Calculated properties

C14H13ClO4 (P-1) by r2SCAN+rVV10 -> electrons per atom (filled shells, Cl 3p) 5.1, band centre from the valence band top (filled shells, Cl 3p) -2.90 eV
V3AlC (Pnma, orthorhombic) by DFT (r2SCAN) -> computed band gap 0.00 eV
KCuNpS3 (Cmcm, orthorhombic) by DFT (r2SCAN) -> formation energy -1.55 eV/atom
NiCu2 (P-3m1, trigonal) by optB88-vdW -> density of states within about 0.2 eV of the Fermi level 0.609 states/eV per atom, mean Fermi velocity 4.649 10⁵ m/s, Drude plasma energy (mean over directions) 5.877 eV, Drude plasma energy (in the basal plane) 6.030 eV, Drude plasma energy (along c) 5.559 eV, resistivity times mean free path, ρλ (mean over directions) 7.452 10⁻¹⁶ Ω m²
Li3Fe2O6 (C2/m, monoclinic) by r2SCAN+U -> mean Bader basin volume (Li) 2.9 Å³, mean Bader basin volume (Fe) 6.5 Å³, mean Bader basin volume (O) 13.0 Å³
Sr2MgGe2O7 (P-421m), (001) surface, ending in 2 Sr over 2 O, from the bulk band edges by DFT (r2SCAN) -> surface ionization energy 3.82 eV
Cu8Al (I4/mmm, tetragonal) by vdW-DF-cx -> computed band gap 0.00 eV
half-Heusler ScAuSn, H at an interstitial site (H_i), growth conditions most conducive to defect formation by r2SCAN with HSE06 band edges -> formation energy with Fermi level at valence band top (charge +1) 1.82 eV, formation energy with Fermi level at valence band top (charge 0) 1.84 eV, formation energy with Fermi level at valence band top (charge -1) 1.87 eV
Sc6Ge2SbSe3 (C2/m) by DFT (r2SCAN) -> colour CIELAB (L*) 69, colour CIELAB (a*) 3, colour CIELAB (b*) 2, colour CIELAB (C*) 3
hexagonal InGaO3 by DFT (r2SCAN) -> volume 11.5 Å³/atom; vs experiment: volume = 11.42 Å³/atom (diffraction)
MgRuGe2 (Cmcm, orthorhombic) by DFT (r2SCAN) -> shear modulus 70.5 GPa, Young's modulus 176 GPa, Poisson ratio 0.25, density 7.07 g/cm³, hydrostatic bulk modulus 114 GPa, universal anisotropy index 0.74
YAu8In2 (C2/m) by DFT (r2SCAN) -> width of hyperbolic range 0.00 eV, mean interband ε2 from 800 to 2500 nm 48
strontium vanadate fluorapatite (Sr5V3O12F), Cl replacing O (Cl_O), 12i position, fractional coordinates 0.09, 0.34, 0.57 by r2SCAN with HSE06 band edges (remark: further charges may be stable) -> transition level above valence band (+1/0) 3.65 eV, transition level below conduction band (+1/0) 2.01 eV
Ba3SbO6 (P2_1/c, monoclinic) by DFT (r2SCAN) -> bulk modulus 92 GPa
HgZn4STe4 (R3m), +0.5% uniaxial strain along [1-100] by r2SCAN+D3(BJ) -> energy relative to the unstrained cell 0.126 meV/atom, uniaxial stress, positive in tension 0.291 GPa
Pt (I4/mmm) by HISS -> computed band gap 0.00 eV; vs experiment: Pt (Fm-3m): band gap = 0 eV (a metal, no gap)